r2SCAN+U predicts that K2NpTaO6 (Fm-3m, No. 225) has an average volume per atom of 14.2 A^3/atom.

PBEsol predicts that YSc4InN6 (P3m1) has an average volume per atom of 11.9 A^3/atom.

HSE06+D3 predicts that CdSiSb2 (I-42d) has an average volume per atom of 28.8 A^3/atom.

PET-MAD-S 1.6 (machine-learned potential) predicts that Li4SSe (P4/mmm, No. 123) has an average volume per atom of 16.6 A^3/atom.

MS-B86bl gives W3Mo (Pm-3n, No. 223) an average volume per atom of 16.0 A^3/atom.

r2SCAN gives AgCu2F6 (P21/c, No. 14) an average volume per atom of 12.6 A^3/atom.

PET-OMAD-S (machine-learned potential) gives InZr4TiN4 (Cm) an average volume per atom of 13.9 A^3/atom.

r2SCAN gives Ce2NdTb3N6 (C2/m, No. 12) an average volume per atom of 15.7 A^3/atom.

r2SCAN+rVV10 predicts that C14H8CuN6O2 (P-1, No. 2) has an average volume per atom of 10.1 A^3/atom. Measurements on it find a volume of 10.46 Å³/atom (100 K, diffraction).

r2SCAN gives Na2IrN (P-3m1) an average volume per atom of 17.6 A^3/atom.

r2SCAN predicts that NiPdAuIn (Pmmm) has an average volume per atom of 15.6 A^3/atom.

r2SCAN+U+rVV10 gives FeScSb2O6 (R3) an average volume per atom of 15.5 A^3/atom.

PET-OMat-S (machine-learned potential) predicts that W2Rh3Zn (P4/mmm) has an average volume per atom of 14.6 A^3/atom.

PET-OMat-S (machine-learned potential) predicts that YNiAl4Sn2 (R-3m, No. 166) has an average volume per atom of 21.3 A^3/atom.

PBEsol predicts that SrLa2HfO6 (R-3) has an average volume per atom of 15.6 A^3/atom.

GFN1-xTB (tight binding) gives B4P2AsSb (Amm2) (at 2.5 GPa) an average volume per atom of 13.1 A^3/atom.

r2SCAN+rVV10 predicts that NaMoO3 (Pm-3m, No. 221) has an average volume per atom of 11.5 A^3/atom.

r2SCAN+U gives Rb2PbCoO4 (I-4, No. 82) an average volume per atom of 18.3 A^3/atom.

PBEsol+SOC predicts that rocksalt tin monotelluride (Fm-3m, No. 225) (+1% biaxial strain in the (111) plane) has an average volume per atom of 31.3 A^3/atom. When unstrained SnTe (Fm-3m) is measured, the volume is 31.11 Å³/atom (diffraction).

r2SCAN predicts that La4Ni3C5 (C2/m, No. 12) has an average volume per atom of 16.8 A^3/atom.

r2SCAN gives Cs2K2Cd3O5 (P-1, No. 2) an average volume per atom of 20.3 A^3/atom.

r2SCAN predicts that Zr3Mo2Co2Si2 (P4/nmm, No. 129) has an average volume per atom of 16.1 A^3/atom.

PBEsol predicts that Ba2LaNbO6 (R-3) has an average volume per atom of 15.8 A^3/atom. When Ba2LaNbO6 (C2/m) is measured, the volume is 16.10 Å³/atom (diffraction).

r2SCAN predicts that Sc5ZrIn2 (Pbam) has an average volume per atom of 23.1 A^3/atom.

PET-OMat-S (machine-learned potential) gives Zr2CuGa3 (R-3m, No. 166) an average volume per atom of 16.8 A^3/atom.

HSE06 predicts that Cu2CdO4 (I41/a, No. 88) (-1.5% biaxial strain in the (001) plane) has an average volume per atom of 10.6 A^3/atom.

PBEsol predicts that Sc3ZrTiN5 (I4mm, No. 107) has an average volume per atom of 10.9 A^3/atom.

HSEsol predicts that chalcopyrite LiInTe2 (I-42d) has an average volume per atom of 32.1 A^3/atom.

PET-OMAD-S (machine-learned potential) predicts that Pb3CdS2Se2 (R3m, No. 160) (-1.5% biaxial strain in the (11-20) plane) has an average volume per atom of 25.1 A^3/atom.

vdW-DF3-opt2 predicts that MgTaRu2 (Fm-3m, No. 225) has an average volume per atom of 15.0 A^3/atom.

r2SCAN gives CaLaGa3O7 (P21, No. 4) an average volume per atom of 13.9 A^3/atom.

r2SCAN predicts that La2NiRuB2N2 (P-4m2, No. 115) has an average volume per atom of 13.5 A^3/atom.